Computed values

r2SCAN + spin-orbit coupling predicts that the lithium copper tantalum sulfide Li2CuTaS4 in Pmn21 has a r2SCAN gap with the coupling of 1.86 eV.
r2SCAN meta-GGA gives the (110) surface of Sr4CaO5 in I4/m (ending in SrO over SrO and CaO, from the bulk band edges) a surface electron affinity of -0.13 eV.
r2SCAN+rVV10 predicts that PbO in Pnma has an energy above hull of 35 meV/atom, a cohesive energy of 4.21 eV/atom, a density of 9.87 g/cm³ and a formation energy with spin-orbit coupling of -1.117 eV/atom. In the lab, PbO (phase not stated) shows a cohesive energy of 661.5 kJ/mol, or 3.428 eV per atom (standard enthalpy of atomisation at 298 K). In the lab, PbO (red, P4/nmm) shows a density of 9.36 g/cm³ (298 K). In the lab, PbO (β (yellow)) shows a formation enthalpy of -51.94 kcal/mol, or -1.126 eV/atom (298 K).
r2SCAN meta-GGA predicts that the (11-20) face of barium strontium copper germanide BaSrCuGe in R3m (thickness t = 8.6 Å) has a work function of 2.58 eV.
r2SCAN meta-GGA gives walstromite (BaCa2O9Si3) an energy above hull of 0.0 meV/atom, a cohesive energy of 6.33 eV/atom and a density of 3.71 g/cm³. When it is measured, the density is 3.67 g/cm³ (walstromite).
HSE06 hybrid DFT predicts that NaCl-type indium phosphide has a density of states within about 0.2 eV of the Fermi level of 0.414 states/eV per atom and a mean Fermi velocity of 8.183 10⁵ m/s.
r2SCAN meta-GGA gives O14P4Sn3 in P21/c an electron density of states mass of 7.2 m_e, an effective density of conduction states at 300 K of 4.8e+20 per cm³, a distance to the next conduction band of 0.00 eV, a hole mass of 7.1 m_e, a hole density of states mass of 7.7 m_e and an effective density of valence states at 300 K of 5.4e+20 per cm³.
r2SCAN meta-GGA gives BaHf4O24P6 in R-3 a hydrostatic bulk modulus of 59.7 GPa.
r2SCAN meta-GGA predicts that ScPt2Ga4 intermetallic in R-3m has a formation energy of -0.80 eV/atom.
r2SCAN + spin-orbit coupling predicts that PtSiSb in Pbca (remark: The undoped crystal's own electrons and holes change the coefficient by 10 μV/K or more up to 10¹⁸ per cm³ at 300 K, up to 10¹⁹ at 600 K and up to 10²⁰ at 900 K, and the second set's often at heavier doping and lower temperature too. Those values hang on the gap, and on giving electrons and holes the same relaxation time. HSE06 gives these bands a gap of 0.40 eV) has a undoped conductivity over relaxation time (c, 300 K) of 0.036 ×10¹⁸ per Ω m s, a undoped conductivity over relaxation time (c, 600 K) of 0.76 ×10¹⁸ per Ω m s and a undoped conductivity over relaxation time (c, 900 K) of 2.8 ×10¹⁸ per Ω m s.
SCAN gives CuAu-I-type MnPt a density of states within about 0.4 eV of the Fermi level of 0.343 states/eV per atom and a largest spin moment on one atom of 4.021 μB. Experimentally, MnPt (P4/mmm) has an ordered moment of 4.3 μB (for Mn, atomically ordered).
r2SCAN meta-GGA gives Ba2AuIn3Ga4 intermetallic in P-4m2 a field gradient Vzz (Ba) of -2.65 ×10²¹ V/m², a field gradient's asymmetry (Ba) of 0.50, a quadrupole coupling size (Ba) of 15.1 MHz and a highest NQR line (Ba) of 7.87 MHz.
r2SCAN meta-GGA predicts that La8CoCu2 intermetallic in C2/m has an electrons per atom (filled shells, Cu 3d) of 9.6 and a band centre from the Fermi level (filled shells, Cu 3d) of -3.19 eV.
r2SCAN+rVV10 gives Cs2AuHI6 in I4/mmm an energy above hull of 6 meV/atom, a cohesive energy of 2.43 eV/atom, a density of 5.18 g/cm³ and a formation energy with spin-orbit coupling of -0.777 eV/atom.
SCAN predicts that BaPb in P63/mmc (remark: doubtful: it includes the strain energy of another functional's geometry) has a formation energy of -0.64 eV/atom. As measured, BaPb (Cmcm) has a formation enthalpy of -36 kcal/mol (298 K).
HSE06 hybrid DFT gives B6Ba2CdO12 in R-3 a calculated least direct gap of 6.73 eV and a calculated band gap with spin-orbit coupling of 6.26 eV. In the lab, it shows a band gap of 4.59 eV (powder, UV-vis-NIR diffuse reflectance).
PET-MAD-S 1.6 (machine-learned potential) gives diyttrium carbide electride a volume of 23.6 Å³/atom. In experiments on it, the volume is 22.71 Å³/atom (diffraction).
DFT (PBEsol) predicts that the strontium indium phosphide SrIn2P2 in R-3m has a lowest optical phonon at the zone centre (negative if imaginary) of 61.64 cm⁻¹, a mean lattice thermal conductivity at 300 K of 7.564 W/(m K), a lattice thermal conductivity across the c axis at 300 K of 8.056 W/(m K), a lattice thermal conductivity along the c axis at 300 K of 6.580 W/(m K) and a mean lattice thermal conductivity at 300 K with a single isotope of each element of 7.588 W/(m K).
r2SCAN+U+rVV10 gives V(AsO4)F in P212121 a net magnetic moment of 0.14 μB/atom.
r2SCAN meta-GGA predicts that YScCu2Ga2 in P-3m1 has a permittivity at 633 nm (ε1) of -6.7 and a permittivity at 633 nm (ε2) of 13.
r2SCAN meta-GGA gives the radium yttrium oxide Ra2Y2O5 in Pbam a lattice thermal conductivity in its best direction at 300 K by the Boltzmann equation in r2SCAN of 2.40 W/(m K).
r2SCAN with HSE06 band edges predicts that N_{O} in As8HfO18 in C2/c (Wyckoff position 8f (0.05, 0.46, 0.15)) has a transition level above valence band (+1/0) of 1.22 eV, a transition level below conduction band (+1/0) of 3.92 eV, a transition level above valence band (0/-1) of 1.66 eV and a transition level below conduction band (0/-1) of 3.48 eV.
HSE06 hybrid DFT gives the (101) face of AgFSeSr in P4/nmm (terminated by Se over AgF, from the bulk band edges) a surface electron affinity of 3.74 eV.
DFT (PBEsol) predicts that ordered Hg0.25Zn0.75S in P-43m has a lowest optical phonon at the zone centre (negative if imaginary) of 48.87 cm⁻¹ and a birefringence (extraordinary less ordinary index) of 0.000.
r2SCAN + spin-orbit coupling gives p-type transport in Li3VO4·6H2O in R3 (remark: The holes are so heavy that they may hop rather than move in bands, which the calculation assumes) a Seebeck coefficient at 300 K (doping 1e+18 per cm³) of 841 μV/K, a Seebeck coefficient at 300 K (doping 1e+19 per cm³) of 642 μV/K, a Seebeck coefficient at 300 K (doping 1e+20 per cm³) of 444 μV/K and a Seebeck coefficient at 300 K (doping 1e+21 per cm³) of 245 μV/K.
r2SCAN meta-GGA predicts that the (0001) surface of LaZnAsO in R-3m (ending in Zn over As, from the bulk band edges) has a surface ionization energy of 4.61 eV.
r2SCAN meta-GGA predicts that CuPt-ordered GaInP2 has a strongest infrared line of 313 cm-1, a strongest infrared line's intensity of 646 km/mol, a total infrared intensity of 1471 km/mol and a highest polar longitudinal frequency of 380 cm-1. In experiments on Ga0.5In0.5P (R3m), the zone-centre LO phonon is 360 cm⁻¹ (film, InP-like LO mode, spontaneously ordered alloy, approximate, Raman scattering).
HSE06 hybrid DFT predicts that RbZnRuCl6 in P312 has a sizes of the largest moments within atomic spheres (Ru) of 0.75 μB.
r2SCAN+rVV10 gives Ta2NiS6 in Cc a barrier to sliding of 0.60 meV/Å² and a barrier to sliding, at the harder gap if there are two of 0.60 meV/Å².
HSE06 hybrid DFT gives the barium tin chloride Ba3SnCl8 in I4/mmm a calculated band gap of 4.76 eV.
r2SCAN shifted to the HSE06 gap predicts that the strontium zinc rhodium oxide Sr2ZnRhO6 in I4/m has a calculated onset above band gap of 0.18 eV, an onset of direct absorption at 10 per μm of 1.54 eV, a direct absorption at 589 nm of 45 per μm and an efficiency of an ideal solar cell 0.5 μm thick by direct absorption of 28.7 %.
r2SCAN meta-GGA predicts that the titanium nitride Ti4N3 in Cmmm has a net magnetic moment of 0.00 μB/atom.